Cu3Au-type ScPt3 was studied in r2SCAN+rVV10, corrected for spin-orbit coupling, where its ΔH_f equals -1.08 eV per atom. In the lab, it shows a formation enthalpy of -380 kJ/mol.
Within r2SCAN+rVV10, Fr5AgO2Se [P4/mmm] is found to have a ΔH_f of -1.06 eV per atom.
Within DFT-r2SCAN, Re8OsPt [P21/m] is found to have a ΔH_f of -0.12 eV per atom.
Within DFT-r2SCAN, VW2Mo [Fm-3m] is found to have a ΔH_f of -0.09 eV per atom.
Within DFT-r2SCAN, La3Pt3Ga8 [C2/m] is found to have a ΔH_f of -0.86 eV per atom.
Within DFT-HSE06, Ta4Nb5W [Amm2] is found to have a ΔH_f of -0.01 eV per atom.
PtZnIn [P-62m] was studied in DFT-r2SCAN, where its ΔH_f equals -0.48 eV per atom.
Fe3CoPtNi7 [Pmmm] was studied in SevenNet-0 (machine-learned potential), where its ΔH_f equals -0.03 eV per atom.
Within SevenNet-0 (machine-learned potential), Nb2WSi2 [P4/mbm] is found to have a ΔH_f of -0.56 eV per atom.
ZrAu2 [I4/mmm] was studied in BEEF-vdW, with its ensemble's spread, where its ΔH_f equals -0.53 eV per atom.
Mg5Be7As8 [C2/m] was studied in r2SCAN+rVV10, where its ΔH_f equals -0.46 eV per atom.
Within r2SCAN+rVV10, BaWC2 [Pbca] is found to have a ΔH_f of 0.06 eV per atom.